LaYNiCu (F-43m, cubic) by optB88-vdW -> electronic DOS in a window of about ±0.2 eV centered on the Fermi energy 0.796 states/eV per atom, average band velocity magnitude at EF 3.855 10⁵ m/s
C8H4Br3N (P21/c, monoclinic) by r2SCAN+rVV10 -> average Bader volume per C atom 10.2 Å3, average Bader volume per H atom 5.8 Å3, average Bader volume per N atom 15.0 Å3, average Bader volume per Br atom 34.2 Å3
KMgPuCl6 (P-31c, trigonal) by r2SCAN+rVV10 -> electron density-of-states effective mass 15 m_0, effective density of states in the conduction band at 300 K 1.5e+21 per cm³, ΔE to next CB (same spin) 0.00 eV, energy offset to the CBM of the other spin channel 1.66 eV, hole density-of-states effective mass 24 m_0, 300 K effective density of valence-band states NV 3e+21 per cm³
GaCrSe3 (Pnma, orthorhombic) by DFT-r2SCAN -> elastic stiffness C44 19.1 GPa, elastic stiffness C55 28.7 GPa, elastic stiffness C66 18.8 GPa
P63/mmc Mg(0001) on P-4m2 Si3Ge(112) [diamond structure (110)] by r2SCAN+rVV10 (remark: this method failed a lab check: work of separation) -> work of separation 1.80 J m-2
(110) Cu2HgSiSe4 surface (Pmn21, orthorhombic), terminated by HgSe over CuSe by DFT-r2SCAN -> azimuthally averaged tensile surface stress -0.3 N/m
SrSi2 (strontium disilicide) (P63mc, hexagonal) by the RPA on formation and cohesion (on r2SCAN's orbitals) -> E_f (RPA) -0.24 eV atom⁻¹, cohesive energy in the random-phase approximation 3.73 eV atom⁻¹; vs measured: SrSi2 (I41/amd): formation enthalpy -120.9 kJ/mol (298 K, Knudsen effusion mass spectrometry and weight loss)
TaRuCoZn (F-43m, cubic) by DFT-HSE06 -> lowest ω_opt(Γ) (< 0 if imaginary) 180.6 cm-1
V6SiC3 (P21/m) by DFT-r2SCAN -> V 3d PDOS per atom integrated over occupied states 3.9, centre of gravity of the occupied V 3d states with respect to the Fermi energy -2.52 eV, Si 3p PDOS per atom integrated over occupied states 3.0, centre of gravity of the occupied Si 3p states with respect to the Fermi energy -3.82 eV, C 2p PDOS per atom integrated over occupied states 3.4, centre of gravity of the occupied C 2p states with respect to the Fermi energy -4.44 eV
CsICl2 (cesium dichloroiodate) (R-3m, rhombohedral) by r2SCAN+rVV10 (remark: without LO-TO splitting) -> highest optical phonon frequency at Γ 265 cm-1
Al3In3Sb4As2 (P3m1, trigonal) by r2SCAN+rVV10 (remark: doubtful: it includes the strain energy of another functional's geometry) -> formation energy -0.25 eV atom⁻¹
MnPt5 (C2/m, monoclinic) by DFT-r2SCAN -> shear modulus of elasticity 76.0 GPa, Young's modulus 206 GPa, Poisson's ratio 0.36, ρ 18.8 g/cm3, K 237 GPa, Ranganathan–Ostoja-Starzewski anisotropy index 0.53
Lu2HfTi3Ga3N3 (Cm, monoclinic), partner: Cu(111) by DFT-PBEsol -> work of adhesion to Cu(111) (PBEsol) 3.53 J m-2, ratio of work of adhesion to work of cohesion for the interface with Cu(111) (DFT-PBEsol) 1.07
Sc3MgC4 (Immm), spin-orbit: if heavy by DFT-r2SCAN -> α²F-weighted log-average phonon energy from r2SCAN, including any correction for SOC 32.5 meV, defect-free London length λL 77 nm, clean-limit coherence length (r2SCAN, with any SOC correction) 3688 nm, λ⟨ω²⟩ (r2SCAN, with any SOC correction) 811 meV²
Zr(HPO4)F2 (P2, monoclinic) by r2SCAN+rVV10 -> ρ 3.65 g/cm3, signed distance to the hull of all other phases (positive above) 44 meV per atom, atomisation energy per atom 5.66 eV atom⁻¹
ScZr5Be2B10 (Amm2, orthorhombic) by DFT-r2SCAN -> bulk elastic modulus 211 GPa
Zn3Fe8GaO16 (Pm, monoclinic) by r2SCAN+U -> Js 0.039 T
C18H10F2N2O (P-1, triclinic) by r2SCAN+rVV10 -> hull distance 324 meV per atom, atomisation energy per atom 5.47 eV atom⁻¹, ρ 1.55 g/cm3
ScInS2 (R3m, rhombohedral), valence-band holes by r2SCAN with spin–orbit coupling (remark: The undoped crystal's own electrons and holes change the coefficient by 10 μV/K or more up to 10¹⁸ per cm³ at 600 K and up to 10¹⁹ at 900 K, and the second set's often at heavier doping and lower temperature too. Those values hang on the gap, and on giving electrons and holes the same relaxation time. r2SCAN usually makes a gap too narrow. HSE06 gives these bands a gap of 0.88 eV) -> Seebeck coefficient at 600 K and a carrier concentration of 1e+18 cm⁻³ 370 uV/K, Seebeck coefficient at 600 K and a carrier concentration of 1e+19 cm⁻³ 281 uV/K, Seebeck coefficient at 600 K and a carrier concentration of 1e+20 cm⁻³ 112 uV/K
β-(In0.125Ga0.875)2O3/β-Al0.5In0.5GaO3 heterojunction, (010) orientation, at the in-plane lattice constant of β-Al1.5In0.5O3 by a dielectric-dependent hybrid with spin–orbit coupling -> electron barrier from β-(In0.125Ga0.875)2O3 into β-Al0.5In0.5GaO3 0.0996 eV, computed Eg(β-(In0.125Ga0.875)2O3) 4.84 eV, computed Eg(β-Al0.5In0.5GaO3) 4.70 eV
ZnGaAsS (R3m, rhombohedral), arsenic vacancy by DFT-HSE06 (remark: further charges may be stable) -> transition level (3+/1+) above Ev 0.07 eV, transition level (3+/1+) below Ec 1.85 eV, transition level (1+/1-) above Ev 0.89 eV, transition level (1+/1-) below Ec 1.03 eV, double acceptor level (1-/2-) above Ev 1.87 eV, double acceptor level (1-/2-) below Ec 0.05 eV
ZnFeSnF6 (C2, monoclinic) by r2SCAN+U -> electron density-of-states effective mass 0.39 m_0, effective density of states in the conduction band at 300 K 6e+18 per cm³, ΔE to next CB (same spin) 2.03 eV, energy offset to the CBM of the other spin channel 0.11 eV, hole effective mass mh* 36 m_0, hole density-of-states effective mass 10 m_0
In5As3S3 (Pmm2) by DFT-HSE06 -> computed electronic band gap 1.07 eV
Ti2V4O9 (P-3c1, trigonal) by DFT-HSE06 (remark: without scattering by spins) -> lattice thermal conductivity along the a axis at 300 K from the Boltzmann transport equation with HSE06 12.96 W m-1 K-1, lattice contribution to the thermal conductivity along b at 300 K (Boltzmann transport, HSE06 hybrid functional) 12.96 W m-1 K-1, lattice part of the thermal conductivity parallel to c at 300 K (Boltzmann transport theory, HSE06 hybrid DFT) 11.04 W m-1 K-1, HSE06-BTE average κ_lat at 300 K with no isotope scattering 12.47 W m-1 K-1, phonon thermal conductivity in the direction of highest conductivity at 300 K from HSE06 Boltzmann transport calculations 12.96 W m-1 K-1
N (elemental nitrogen) (Immm, orthorhombic), P = 1.5 GPa by HSE06+BSE -> exciton binding energy (lowest direct state) 5.299 eV, E_opt (first bright exciton) 7.401 eV, refractive index n at 589 nm with electron-hole interaction 1.502; vs measured: N2 (solid) at ambient pressure: refractive index 1.22 (4 K)
CdCN3H6I3 (Cc, monoclinic), valence-band holes by HSE06 with spin–orbit coupling -> Seebeck coefficient at 600 K and a carrier concentration of 1e+18 cm⁻³ 683 uV/K, Seebeck coefficient at 600 K and a carrier concentration of 1e+19 cm⁻³ 485 uV/K, Seebeck coefficient at 600 K and a carrier concentration of 1e+20 cm⁻³ 291 uV/K, Seebeck coefficient at 600 K and a carrier concentration of 1e+21 cm⁻³ 106 uV/K
TiPt12Ga3 (P4/mmm, tetragonal) by DFT-r2SCAN -> Ti 3d PDOS at EF (states/eV/Ti atom) 0.28, Pt 5d PDOS at EF (states/eV/Pt atom) 0.71, Ga 4s PDOS at EF (states/eV/Ga atom) 0.050, Ga 4p PDOS at EF (states/eV/Ga atom) 0.071
melilite-type Y2Be2GeO7 by DFT-r2SCAN -> phonon free energy at 50 K 84 meV per atom, phonon free energy at 100 K 83 meV per atom, phonon free energy at 200 K 76 meV per atom, phonon free energy at 298 K 64 meV per atom, phonon free energy at 600 K -8 meV per atom, phonon free energy at 1000 K -156 meV per atom
ScAgGa (P-6m2, hexagonal) by vdW-DF2 -> electronic DOS in a window of about ±0.2 eV centered on the Fermi energy 0.829 states/eV per atom, average band velocity magnitude at EF 3.852 10⁵ m/s
SrGeSe2 (C2/c, monoclinic) by r2SCAN+rVV10 (remark: without LO-TO splitting) -> highest optical phonon frequency at Γ 196 cm-1
BiScSe3 (P21/m, monoclinic) by HSE06 with spin–orbit coupling -> thermopower S (undoped, best-conducting direction, 600 K) 108 uV/K, thermopower S (undoped, best-conducting direction, 900 K) 58 uV/K, intrinsic thermopower along the second most conductive direction at 600 K -245 uV/K, intrinsic thermopower along the second most conductive direction at 900 K -134 uV/K, Seebeck coefficient S of the undoped material at 600 K along the principal axis of lowest conductivity 318 uV/K, Seebeck coefficient S of the undoped material at 900 K along the principal axis of lowest conductivity 311 uV/K
Tl2CoGeO6 (R3, rhombohedral) by r2SCAN+U -> average spin moment per Co atom including induced moments 3 μ_B